1. C10H8CdCl2N2 (Pban, No. 50): r2SCAN+rVV10 V/N 11.4 A^3/atom [experiment: volume 11.69 Å³/atom (120 K, diffraction)]
2. Y3O3S (R-3, No. 148), at T = 600 K: r²SCAN cubic anharmonic force as a percentage of the harmonic force at classical thermal displacements 20, four-phonon percentage of the total scattering rate of heat-carrying phonons 5, percentage of κ_lat carried by phonon coherences 7
3. Ba2Ca(BO3)2 (C2/m, No. 12), free carriers (electrons): r2SCAN+SOC Seebeck coefficient at 900 K and a carrier concentration of 1e+18 cm⁻³ -621 uV/K, Seebeck coefficient at 900 K and a carrier concentration of 1e+19 cm⁻³ -423 uV/K, Seebeck coefficient at 900 K and a carrier concentration of 1e+20 cm⁻³ -232 uV/K, Seebeck coefficient at 900 K and a carrier concentration of 1e+21 cm⁻³ -82 uV/K
4. Cd5ZnSeS3Te2 (Cm, No. 8): HSE density 5.204 g/cm3, average nearest-neighbor distance 2.548 Å, cell parameter a 15.87 Å, b-axis lattice constant 4.304 Å, unit cell dimension c 10.24 Å, cell angle beta (conventional cell) 105.1 °
5. CaMnN2 (Pnma): r²SCAN modulus of the manganese nuclear quadrupole coupling e²Qq/h 29.7 MHz, highest NQR transition frequency for Mn 8.07 MHz
6. CsRbThPbS4 (P2/m, No. 10): r2SCAN+SOC calculated band gap 2.23 eV
7. RbBiBr4 (C2/c, No. 15): r2SCAN+rVV10 modulus of the bismuth nuclear quadrupole coupling e²Qq/h 38.7 MHz, highest NQR transition frequency for Bi 6.45 MHz
8. Li2In2SiSe6 (Cc), In vacancy, site 4a at 0.34 0.07 0.01, in the growth that favours it most: r2SCAN+rVV10 with HSE06 band edges (remark: further charges may be stable) formation energy E_f of the defect with charge +3 for a Fermi level at the top of the valence band 0.95 eV, formation energy E_f of the defect with charge +2 for a Fermi level at the top of the valence band 0.80 eV, formation energy E_f of the defect with charge +1 for a Fermi level at the top of the valence band 1.18 eV, formation energy E_f of the defect with charge 0 for a Fermi level at the top of the valence band 2.38 eV, formation energy E_f of the defect with charge -1 for a Fermi level at the top of the valence band 3.27 eV, formation energy E_f of the defect with charge -2 for a Fermi level at the top of the valence band 5.11 eV
9. WPt2 (Immm), (013) surface: RPBE work function Φ 5.06 eV
10. Na3Bi2ScSe6 (C2/m, No. 12): r2SCAN shifted to the HSE06 gap+SOC calculated onset energy in excess of the band gap E_g 0.31 eV, threshold energy for direct absorption of 10 per micrometer 2.05 eV, direct contribution to the absorption coefficient at 589 nm 18 per μm, theoretical maximum power conversion efficiency of a 0.5 μm thick solar cell from direct absorption 19.6 %
11. Ge3SiO8 (P3_221, No. 154): r²SCAN high-frequency dielectric constant ε_∞ 2.79, ionic contribution to the dielectric constant 2.76, refractive index (RI) 1.67, double refraction 0.022, below-bandgap Fresnel reflectance 0.063, high-frequency polarizability α_∞ 14.2 Å³ per formula unit
12. YAuGeTe3 (P21/m): r2SCAN+rVV10 conduction-band effective mass 0.28 m₀